HSE06 predicts that ThBaO3 [Imma] has a calculated Eg^dir of 5.10 eV.
HSE06 gives SnCa3I8 [R-3m] a calculated Eg^dir of 2.85 eV.
PBE predicts that VMnLa2O6 [P2_1/c] has a calculated Eg^dir of 0.13 eV.
r2SCAN+rVV10 gives Na3PO4 [Pmn21] a calculated Eg^dir of 4.58 eV.
HSE06 gives cubic KSbF6 a calculated Eg^dir of 7.86 eV.
r2SCAN+U predicts that Pt2PdNiO6 [Immm] has a calculated Eg^dir of 0.40 eV.
r2SCAN+U+rVV10 gives Sr2FeO3Cl [P4/nmm] a calculated Eg^dir of 2.88 eV.
r²SCAN gives Cu2GdI5 [C2/c] a calculated Eg^dir of 1.52 eV.
HSE06 gives HfSn2S6 [P-3m1] a calculated Eg^dir of 2.52 eV.
HSE06 predicts that olivine-type Al2BeO4 has a calculated Eg^dir of 8.38 eV, a mass density of 3.72 g/cm3 and an energy above the convex hull of competing phases of -17 meV per atom. Experiment gives it a band gap of 9.0 eV (single crystal, 300 K, estimate from VUV reflection and luminescence excitation spectra) and a density of 3.7 g/cm³.
HSE06 predicts that Cu2ZrBr6 [R-3] has a calculated Eg^dir of 2.79 eV.
r2SCAN+rVV10 gives Li5NBr2 [P4/mmm] a calculated Eg^dir of 0.73 eV.
HSE06 predicts that Mg3LaN3 [P-31m] has a calculated Eg^dir of 2.70 eV.
HSE06 predicts that Na2NO3Br [Pnma] has a calculated Eg^dir of 4.78 eV.
HSE06 gives WYLuO6 [P-1] a calculated Eg^dir of 4.23 eV.
HSEsol predicts that Pt2KS3 [R-3m] has a calculated Eg^dir of 2.16 eV, a mass density of 6.41 g/cm3 and an energy above the convex hull of competing phases of -49 meV per atom. Experimentally, Pt2KS3 (phase not stated) has a density of 6.44 g/cm³ (288 K).
HSE06 predicts that NiLi2P2 [Cmcm] has a calculated Eg^dir of 1.87 eV.
HSE06 gives MgSrGe [Pnma] a calculated Eg^dir of 0.42 eV.
r²SCAN predicts that barite-type BeSrF4 has a calculated Eg^dir of 8.55 eV.
HSE06 predicts that BaLa2Cl8 [C2/m] has a calculated Eg^dir of 5.60 eV.
HSE06 gives GaBiCs2Br6 [Fm-3m] a calculated Eg^dir of 0.89 eV.
HSE06 predicts that AgTmTe2 [Pmc2_1] (remark: 4f levels left out) has a calculated Eg^dir of 2.21 eV.
r2SCAN+rVV10 predicts that ScSn2F7 [Cmcm] has a calculated Eg^dir of 4.51 eV.
HSE06 predicts that TiO2 [I4/mmm] has a calculated Eg^dir of 4.97 eV. In the lab, TiO2 (anatase, I41/amd) shows a smallest direct gap of 3.98 eV (experiment quoted from earlier work).
HSE06 gives Rb2SiH6 [Fm-3m] a calculated Eg^dir of 3.58 eV.
HSE06 gives RbNaI2O6 [R3] a calculated Eg^dir of 4.41 eV.
HSE06 predicts that CdKAs [P6_3/mmc] has a calculated Eg^dir of 0.55 eV.
r2SCANh predicts that ZnLi4O3 [Cm] has a calculated Eg^dir of 4.50 eV and a mass density of 3.23 g/cm3.
HSE06 predicts that SnRu4Zr3Te2 [P3m1] has a calculated Eg^dir of 1.31 eV.
HSE06 gives BiAgI4 [Imma] a calculated Eg^dir of 2.14 eV. Experimentally, BiAgI4 (alloy, Fd-3m) has a smallest direct gap of 1.8 eV (film, UV-vis absorption).
r2SCANh predicts that Zn2AgBS4 [P-42m] has a calculated Eg^dir of 2.36 eV and a mass density of 4.35 g/cm3.
r²SCAN gives MoSrTeO6 [P-42_1m] a calculated Eg^dir of 3.67 eV.